Compound & Space group & System & Theory & Remark & Result & expt. \\
\hline
Mn5Si4O14 & P-1 & - & r2SCAN+U & - & shear modulus of elasticity 41 GPa; elastic modulus 102 GPa & - \\
ordered Ga0.2Al0.8Sb & No. 119 & - & MACE-MPA-0 (machine-learned potential) & - & lowest Γ-point phonon frequency excluding acoustic modes (imaginary reported as negative) 48.42 cm^-1 & - \\
SmCo3B2 & P6/mmm & - & r²SCAN & - & largest sphere-integrated spin magnetic moment (4f moments omitted) 0.66 Bohr magnetons & - \\
Ba2AuN & No. 160 & - & optB88-vdW & - & m_e* 0.24 m0 & - \\
Ra2OsH6 & No. 225 & - & HSE & - & calculated E_g (direct) 3.26 eV; calculated electronic band gap E_g with SOC included 2.82 eV; calculated lowest direct bandgap including spin-orbit interaction 3.01 eV & - \\
C7H12AlBCl6N2 & No. 4 & - & r2SCAN+rVV10 & - & nearest-neighbour bond length d(H–C) 1.08 Å; nearest-neighbour bond length d(N–C) 1.36 Å; nearest-neighbour bond length d(B–C) 1.54 Å; nearest-neighbour bond length d(B–Cl) 1.74 Å; nearest-neighbour bond length d(Al–Cl) 2.13 Å & - \\
RbErO2(0001)/InSe(0001) [P63/mmc] stack & - & - & r2SCAN+rVV10 & - & separation work 0.296 J/m2; shortest nearest-neighbor distance across the interface 3.64 Å; interface dipole barrier -2.65 eV & - \\
B31 NiSi & - & H interstitial defect (H_i) & revTPSS & - & change in total magnetic moment of the cell on adding one H atom 0.00 Bohr magnetons & - \\
Ti2WSi2 & No. 127 & - & r²SCAN & - & lattice parameter a 6.511 Å; unit-cell edge length c 3.459 Å & - \\
NH4CuPO4·H2O & No. 31 & - & r2SCAN+rVV10 & - & volume per atom 8.3 Å³/atom & volume 8.38 Å³/atom (diffraction) \\
BaAu3Si (11-20) & No. 160 & thickness t = 13.5 Å & DFT-LDA & doubtful: the cells may differ in a second way, such as a distortion that only some of them made, so their differences needn't come from the stated change & DOS within ~0.2 eV of E_F 0.381 states/eV per atom & - \\
Hf2Ni2GaSb & No. 122 & - & r2SCAN+SOC & The undoped crystal's own electrons and holes change the coefficient by 10 μV/K or more up to 10¹⁹ per cm³ at 600 K and up to 10²⁰ at 900 K, and the second set's often at heavier doping and lower temperature too. Those values, of which some even have their sign reversed, hang on the gap, and on giving electrons and holes the same relaxation time. HSE06 gives these bands a gap of 0.50 eV & intrinsic S at T = 300 K (DOS scattering model) -415 uV/K; intrinsic S at T = 600 K (DOS scattering model) -287 uV/K; intrinsic S at T = 900 K (DOS scattering model) -244 uV/K & - \\
RbKS & Pnma & electrons & HSE06+SOC & - & (S²σ/τ)_max at T = 600 K 6.4 ×10¹⁰ W/(m K² s); (S²σ/τ)_max at T = 900 K 11 ×10¹⁰ W/(m K² s) & - \\
thiogallate-type CdAl2Se4 & - & - & a thermal average over PBEsol's bands (fitted to HSE06's, with spin-orbit coupling) & - & hole conductivity effective mass (HSE06 bands) 1.343 m0 & - \\
La4SiO8 & No. 62 & F replacing O (F_O), 8d site (0.0, 0.51, 0.26), growth conditions most favorable to the defect & r2SCAN with HSE06 band edges & - & formation energy (charge +1, Fermi level at VBM) -3.60 eV; formation energy (charge 0, Fermi level at VBM) 1.29 eV; formation energy (charge -1, Fermi level at VBM) 6.51 eV & - \\
NiAl6Si2 & No. 189 & - & r²SCAN & - & Ni 3d projected DOS at the Fermi level (states/eV per Ni atom) 0.29; Al 3p projected DOS at the Fermi level (states/eV per Al atom) 0.21; Si 3p projected DOS at the Fermi level (states/eV per Si atom) 0.17 & - \\
CdGa4Sb4Se & No. 160 & Sb antisite on the Se site (Sb_Se), defect formation energy minimized over growth conditions & r2SCAN+rVV10 with HSE06 band edges & - & defect formation energy with E_F halfway between the VBM and CBM 0.28 eV & - \\
SiS & No. 36 & - & rev-vdW-DF2 & - & E_f -0.44 eV per atom & - \\
ZnAl2O4(100)/NdSe2(100) stack & - & - & r2SCAN+rVV10 & - & shortest nearest-neighbor distance across the interface 2.25 Å & - \\
V2FePd6 & No. 69 & - & r²SCAN & - & calculated E_g 0.00 eV & - \\
ordered Sr0.2Ca0.8Zn & No. 123 & - & r²SCAN & metallic, and in good metals electrons carry most of the heat & B/G ratio 1.45; compressional wave velocity 4.20 km/s; v_t 2.52 km/s; v_m 2.79 km/s; θ_Debye 282 K; glass limit of κ_lat 0.60 W/m·K & - \\
β-SiC & - & F replacing C (F_C), defect formation energy minimized over growth conditions & r2SCAN with HSE06 band edges & further charges may be stable & defect formation energy with E_F halfway between the VBM and CBM 3.83 eV & - \\
ZrAuIn & No. 216 & electron self-trapping & r²SCAN & no self-trapped carrier was found & polaron binding energy 0.00 eV & - \\
Y3ReO7 & No. 20 & - & r2SCAN and HSE06 & signs depend on the cell's orientation & e14 -0.03 C m⁻²; e25 0.04 C m⁻²; e36 0.06 C m⁻² & - \\